Computed values

formula & space group & method & isochoric heat capacity (50 K) [J/(mol K)] & isochoric heat capacity (100 K) [J/(mol K)] & isochoric heat capacity (200 K) [J/(mol K)] & isochoric heat capacity (298 K) [J/(mol K)] & isochoric heat capacity (600 K) [J/(mol K)] & isochoric heat capacity (1000 K) [J/(mol K)] & measured \\
\hline
AlAsSe3 & C2/m & r²SCAN+rVV10 & 42.5 & 77.0 & 106.5 & 115.5 & 122.5 & 124.0 & - \\
HfMn$_{3}$Ba$_{4}$O$_{12}$ & #166 & r²SCAN+U & 76 & 176 & 320 & 394 & 468 & 486 & - \\
alpha-GeTe & - & r²SCAN+rVV10 & 25.6 & 40.8 & 47.4 & 48.6 & 49.6 & 49.8 & heat capacity 51.9 J/(mol K) (298.15 K) \\
ZnCr2O4 & Fd-3m & r²SCAN+U & 9.8 & 37.8 & 93.1 & 126.0 & 159.6 & 168.7 & heat capacity 128.6 J/(mol K) (powder, 298.15 K, DSC) \\
CdCu$_{2}$GeTe$_{2}$Se$_{2}$ & #42 & r²SCAN+rVV10 & 82.4 & 144.8 & 182.4 & 191.2 & 197.6 & 198.4 & - \\
Sn$_{2}$Zn$_{2}$Sb$_{3}$As & #5 & r²SCAN+rVV10 & 80.0 & 143.2 & 181.6 & 191.2 & 197.6 & 198.4 & - \\
Al$_{2}$SiSe & #122 & r2SCAN & 19.2 & 45.6 & 75.2 & 86.8 & 96.0 & 98.4 & - \\
InTa7O19 & P-6c2 & r2SCAN & 89 & 221 & 405 & 505 & 618 & 651 & - \\
WCaBa$_{2}$N$_{4}$ & #70 & r2SCAN & 52.0 & 96.0 & 140.8 & 162.4 & 187.2 & 194.4 & - \\
NbCa$_{2}$N$_{3}$ & #36 & r2SCAN & 13.8 & 45.6 & 91.2 & 114.6 & 138.6 & 145.2 & - \\
Zn$_{2}$Ba & #15 & r2SCAN & 44.4 & 64.5 & 72.0 & 73.5 & 74.4 & 74.7 & - \\
AlInSe$_{2}$ & #140 & r²SCAN+rVV10 & 40.0 & 65.2 & 85.6 & 92.4 & 97.6 & 99.2 & - \\
Ba2AlSbO6 & Fm-3m & r2SCAN & 26 & 81 & 161 & 199 & 234 & 244 & - \\
Cd$_{2}$Ca & #74 & r2SCAN & 39.3 & 61.8 & 71.1 & 73.2 & 74.4 & 74.7 & - \\
TlCuHfS3 & Cmcm & r2SCAN & 54.6 & 93.0 & 128.4 & 139.2 & 147.0 & 148.8 & - \\
Ti5Si4 & Pnma & r2SCAN & 17.1 & 79.2 & 160.2 & 190.8 & 215.1 & 221.4 & - \\
nevskite (BiSe) & P-3m1 & r²SCAN+rVV10 & 28.2 & 42.0 & 47.6 & 48.8 & 49.6 & 49.8 & heat capacity 55.5 J/(mol K) (298.15 K) \\
Lu3BiO3 & C2/m & r2SCAN & 53.9 & 93.8 & 134.4 & 152.6 & 168.0 & 172.2 & - \\
Nb$_{4}$SiSe$_{8}$ & #160 & r2SCAN & 83 & 191 & 276 & 300 & 318 & 322 & - \\
WTiCrO$_{6}$ & #102 & r²SCAN+U & 15.3 & 53.1 & 123.3 & 163.8 & 205.2 & 216.9 & - \\
Ga$_{2}$Co$_{3}$Y & #191 & r2SCAN & 38.4 & 94.2 & 131.4 & 141.0 & 147.6 & 148.8 & - \\
BeZn$_{2}$MgO$_{4}$ & #121 & r2SCAN & 16.8 & 48.8 & 105.6 & 142.4 & 181.6 & 192.8 & - \\
AlGeS & #166 & r²SCAN+rVV10 & 14.1 & 33.3 & 56.7 & 65.4 & 72.3 & 73.8 & - \\
AlInZnTe$_{2}$Se$_{2}$ & #1 & r²SCAN+rVV10 & 68.6 & 119.0 & 154.7 & 164.5 & 172.2 & 173.6 & - \\